At the r2SCAN with HSE06 band edges level, the manganese interstitial in cubic O3Y2 shows an E(3+/2+) - E_VBM of 1.78 eV, an E_CBM - E(3+/2+) of 3.88 eV, an E(2+/1+) - E_VBM of 4.14 eV and an E_CBM - E(2+/1+) of 1.51 eV.

According to PBEsol, CsLi2P (Pmmn, orthorhombic) has an electron effective mass of 0.28 mₑ.

According to r2SCAN+rVV10, Ag4In2Mg13PbTe20 (I-4, tetragonal) has an incompressibility of 40 GPa.

At the r2SCAN with spin–orbit coupling level, p-type carriers in GeTeTh (I4/mmm, tetragonal) (remark: The undoped crystal's own electrons and holes change the coefficient by 10 μV/K or more up to 10²⁰ per cm³ at 300 K, up to 10²¹ at 600 K and up to 10²¹ at 900 K, and the second set's often at heavier doping and lower temperature too. Those values, of which some even have their sign reversed, hang on the overlap, and on giving electrons and holes the same relaxation time. r2SCAN can close a real gap. HSE06 gives these bands no gap) shows a S at carrier concentration 1e+19 cm⁻³ and T = 600 K of -18 μV/K and a S at carrier concentration 1e+20 cm⁻³ and T = 600 K of -10 μV/K.

According to r2SCAN, Cl3Li2Na (I4/mmm, tetragonal) has a minimum Li–Cl interatomic distance of 2.48 Å and a minimum Na–Cl interatomic distance of 2.67 Å.

At the r2SCAN level, N2RuZr4 (Cmcm, orthorhombic) shows a free-carrier plasma energy without interband screening of 3.15 eV, a minimum unscreened plasma energy over polarizations of 2.63 eV, a lowest plasmon excitation energy of 13.84 eV, a plasmonic quality factor −ε_1/ε_2 at 633 nm of 0.09, a total solar absorptance of an opaque surface of 45 % and a daylight transmittance of a 10 nm film of 28 %.

At the r2SCAN level, AlCoGaRu (F-43m, cubic) shows a Co 3d electron count per atom (filled states) of 8.0, a Co 3d-band center vs. E_F (occupied states) of -1.58 eV, a Ru 4d electron count per atom (filled states) of 7.7, a Ru 4d-band center vs. E_F (occupied states) of -2.40 eV, a Ga 4s electron count per atom (filled states) of 1.0 and a Ga 4s-band center vs. E_F (occupied states) of -7.75 eV.

At the r2SCAN level, SrTe2 (I4/mcm, tetragonal) (remark: doubtful: differences from other cells or methods may come from unequal k-meshes, smearings or other settings) shows an α_V/3 (300 K) of 17.06 ×10⁻⁶ K⁻¹, a linear thermal expansion coefficient perpendicular to the c axis at 300 K of 11.22 ×10⁻⁶ K⁻¹, a linear thermal expansivity along c at 300 K of 28.73 ×10⁻⁶ K⁻¹ and an average Grüneisen parameter at 300 K of 1.518.

At the r2SCAN+U level, BaMnF5 (C2/c) shows an energy separation to the next valence band of the same spin of 0.92 eV.

At the r2SCAN level, Ca2SnSr (Cmcm, orthorhombic) shows a mean Bader atomic volume of strontium of 28.3 Å^3, a mean Bader atomic volume of calcium of 23.1 Å^3 and a mean Bader atomic volume of tin of 66.8 Å^3.

According to r2SCAN shifted to the HSE06 gap, α-AgVO3 (C2/c) has a refractive index in the long-wavelength limit of 2.21, an ε_∞ of 4.90, an index of refraction n for 589 nm light of 2.34, a birefringence in the long-wavelength limit of 0.284, a Δn(589 nm) of 0.364 and an Abbe number of 12.

According to HSE06, F11HfIn2 (Ibam, orthorhombic) has a maximum absolute site-projected moment within F spheres of 0.64 Bohr magnetons.

At the r2SCAN+rVV10 level, BrSSb (Pnma, orthorhombic) shows an incompressibility of 24 GPa.

At the r2SCAN+U level, farringtonite-type Co3(PO4)2 (P21/c) shows an incompressibility of 87 GPa. Experiment gives it a bulk modulus of 75 GPa (farringtonite-type monoclinic, 300 K, high-pressure powder XRD).

At the PET-OMat-S (machine-learned potential) level, AlB4P4Sb (I-4, tetragonal) shows a lowest optical phonon frequency at Γ (imaginary shown as negative) of 187.8 1/cm, a Tr(κ_L)/3 at 300 K of 65.68 W/mK, a κ_L (⊥ c, 300 K) of 65.31 W/mK, a c-axis component of the lattice thermal conductivity tensor at 300 K of 66.43 W/mK and an isotopically pure lattice thermal conductivity κ_pure at 300 K, averaged over x, y and z of 68.92 W/mK.

According to r2SCAN+D3(BJ)-ATM, the (001) surface plane of BiLaO4 (C2/c, monoclinic) (6.2 Å film) has a surface formation energy of 1.17 J/m^2.